{"formula": "Bi3In2Ca2", "sg": "C2/m", "xc": "r2SCAN+rVV10", "average volume per atom [A^3/atom]": 32.9}
{"formula": "AlGa3In2P6", "sg": "Pmm2", "xc": "PBEsol", "average volume per atom [A^3/atom]": 21.8}
{"formula": "TiGe7O16", "sg": "Fmmm", "xc": "HSE06", "average volume per atom [A^3/atom]": 9.4}
{"formula": "PdNa2H6", "sg": "Fm-3m", "case": "+1% strain applied along the [001] axis", "xc": "optB88-vdW", "average volume per atom [A^3/atom]": 10.8}
{"formula": "Zr3Ag", "sg": "P-6m2", "xc": "PBEsol", "average volume per atom [A^3/atom]": 20.9, "measured": "Zr3Ag (P4/mmm): volume = 20.78 Å³/atom (diffraction)"}
{"formula": "CoNiGa3", "sg": "Imma", "xc": "r2SCAN", "average volume per atom [A^3/atom]": 13.5}
{"formula": "Al2Ag3Ni3", "sg": "Pmm2", "xc": "MACE-MPA-0 (machine-learned potential)", "average volume per atom [A^3/atom]": 14.3}
{"formula": "NaHF", "sg": "C2/m", "xc": "PET-MAD-S 1.6 (machine-learned potential)", "average volume per atom [A^3/atom]": 12.5}
{"formula": "WAlS4", "sg": "Cmmm", "xc": "r2SCAN+rVV10", "average volume per atom [A^3/atom]": 18.8}
{"formula": "Ce3LiSiS7", "sg": "P63", "xc": "r2SCAN", "average volume per atom [A^3/atom]": 21.9}
{"formula": "Al3CuP2Se2", "sg": "P-4m2", "xc": "r2SCAN+D3(BJ)-ATM", "average volume per atom [A^3/atom]": 20.8}
{"formula": "GaZn4Pd3Sr2", "sg": "P-4m2", "xc": "r2SCAN", "average volume per atom [A^3/atom]": 19.9}
{"formula": "AlSe", "sg": "R3m", "xc": "HSE06+D3", "average volume per atom [A^3/atom]": 23.9}
{"formula": "Al2Y13", "sg": "P-1", "xc": "r2SCAN", "average volume per atom [A^3/atom]": 30.9}
{"formula": "ordered AgAl0.5In0.5O2", "sg": "P2/m", "xc": "HSE06", "average volume per atom [A^3/atom]": 12.8}
{"formula": "CdSr3O4", "sg": "Cmmm", "xc": "r2SCAN", "average volume per atom [A^3/atom]": 16.0}
{"formula": "langbeinite-type Mn2Be3K2F12", "xc": "r2SCAN+U", "average volume per atom [A^3/atom]": 13.6, "measured": "volume = 13.46 Å³/atom (293 K, diffraction)"}
{"formula": "InNiGe", "sg": "R-3m", "xc": "r2SCAN", "average volume per atom [A^3/atom]": 17.2}
{"formula": "HoDyGeCl2", "sg": "P3m1", "xc": "r2SCAN+rVV10", "average volume per atom [A^3/atom]": 25.8}
{"formula": "Co1.5Cu0.5MnSn", "sg": "Fm-3m", "case": "random solid solution", "xc": "r2SCAN", "average volume per atom [A^3/atom]": 13.7}
{"formula": "NiPt2La", "sg": "P4/mmm", "xc": "BEEF-vdW", "average volume per atom [A^3/atom]": 18.5}
{"formula": "ordered LiIn0.5Ga0.5S0.5Se1.5", "sg": "P1", "xc": "PBEsol", "average volume per atom [A^3/atom]": 23.7}
{"formula": "Sr7HfB6O18", "sg": "R-3", "case": "without spin polarization", "xc": "r2SCAN", "average volume per atom [A^3/atom]": 13.3}
{"formula": "TaHf5N6", "sg": "C2/m", "xc": "r2SCAN", "average volume per atom [A^3/atom]": 11.4}